Sc(BrO3)(SeO4) (P3); r2SCAN; volume per atom 16.3 Å3/atom
KAgHgS2 (P1); SevenNet-0 (machine-learned potential); volume per atom 28.7 Å3/atom
scandium digermanide (ScGe2) (Cmcm); mBEEF; volume per atom 18.2 Å3/atom
In3AlSb4 (Amm2); MS-PBEl; volume per atom 34.0 Å3/atom
ScAg3As2O8 (C2/m), +2% uniaxial strain along [010]; TM; volume per atom 13.5 Å3/atom
Sc2Sn3TeO12 (Cmmm); r2SCAN; volume per atom 12.0 Å3/atom
BPH4 (Amm2); r²SCAN+rVV10; volume per atom 10.0 Å3/atom
TaFe4Cd (F-43m); PBEsol; volume per atom 12.8 Å3/atom
Sc6BiO12 (R-3); r2SCAN; volume per atom 11.8 Å3/atom
TaPt5 (Cmmm); PBEsol; volume per atom 15.3 Å3/atom
NaSrCu (P-3m1); r2SCAN; volume per atom 35.4 Å3/atom
brucite-type cadmium hydroxide; r²SCAN+rVV10; volume per atom 9.7 Å3/atom [experiment: Cd(OH)2 (Cm): volume = 9.85 Å³/atom (diffraction)]
barium zirconate (BaZrO3) (I4/mcm), +3% biaxial strain in the (001) plane; rigid-ion Morse (force field); volume per atom 15.5 Å3/atom [experiment: unstrained BaZrO3 (Pm-3m): volume = 14.73 Å³/atom (diffraction)]
LuNbSe4 (C2/c), -1% biaxial strain in the (001) plane; r2SCAN; volume per atom 23.9 Å3/atom
Fe3Cr12S20 (P-1); r2SCAN; volume per atom 16.9 Å3/atom
Si5CGe4 (R3m), -2% uniaxial strain along [0001]; SevenNet-l3i5 (machine-learned potential); volume per atom 19.4 Å3/atom
lithium perchlorate (LiClO4) (Pnma); LDA; volume per atom 10.9 Å3/atom [experiment: volume = 11.91 Å³/atom (173 K, diffraction)]
Rb2TlTb3S6 (C2/m), at 0.5 GPa; PBEsol; volume per atom 25.9 Å3/atom
Y3LuSb2Te2 (Cm); PBEsol; volume per atom 28.0 Å3/atom
Fe2TcBr8 (C2/m); r²SCAN+U+rVV10; volume per atom 29.4 Å3/atom
Mn3Al2Ge (Pmmm); r2SCAN; volume per atom 14.0 Å3/atom
HgGa2Se2Te2 (C2); r²SCAN+rVV10; volume per atom 28.7 Å3/atom
C2H6N10S2 (P-1); HSE06+D3; volume per atom 10.7 Å3/atom
Cr4ZnGaC2 (P-6m2); r2SCAN; volume per atom 11.9 Å3/atom